First-principles data

monoclinic Ge1 Ni1 Te1 (space group P2_1/c) by r²SCAN => atomic volume 19.1 A^3/atom
hexagonal As2 In2 Sr1 (space group P6_3/mmc) by PBE0 => atomic volume 28.4 A^3/atom
trigonal ordered In0.5Al0.5P0.5Sb0.5 (space group P3m1) by SCAN => atomic volume 27.1 A^3/atom
tetragonal Cd1 Ge1 K2 S4 (space group I-42m) by r2SCAN+rVV10 => atomic volume 23.9 A^3/atom
cubic As1 Cr1 Fe1 (space group F-43m) by r²SCAN => atomic volume 15.2 A^3/atom
monoclinic Ag2 Hg1 S1 Si1 Te3 (space group Cm) by PBEsol => atomic volume 28.2 A^3/atom
orthorhombic P3 Ru5 Sc2 (space group Cmc2_1) by r²SCAN => atomic volume 14.2 A^3/atom
cubic Ag1 Mo3 (space group Pm-3n) by EAM (force field) => atomic volume 16.6 A^3/atom
tetragonal Ni2 Pd1 Zn1 (space group P4/mmm) by r2SCAN+rVV10 => atomic volume 12.1 A^3/atom
monoclinic Pr2 Rb3 Se6 Y1 (space group C2/m) by r2SCAN+rVV10 => atomic volume 31.9 A^3/atom
HgGeSe (space group Pmmn) by optPBE-vdW (remark: doubtful: it relaxed to a cell whose proportions differ from the given one's by over 8%) => atomic volume 29.4 A^3/atom
orthorhombic As2 Ga1 K2 Na1 (space group Ibam) by r2SCAN+rVV10 => atomic volume 26.8 A^3/atom [observed: volume = 27.31 Å³/atom (diffraction)]
double perovskite strontium aluminum tantalate (space group Fm-3m), +1% (110) biaxial strain by optB88-vdW => atomic volume 12.1 A^3/atom
orthorhombic Cr1 Hf1 O5 (space group Pnma) by r2SCAN+rVV10 => atomic volume 17.5 A^3/atom
orthorhombic Cs1 Np1 O6 Os1 (space group Imma) by r²SCAN => atomic volume 16.6 A^3/atom
cubic La1 O4 Pa1 (space group Fd-3m) by r²SCAN => atomic volume 14.1 A^3/atom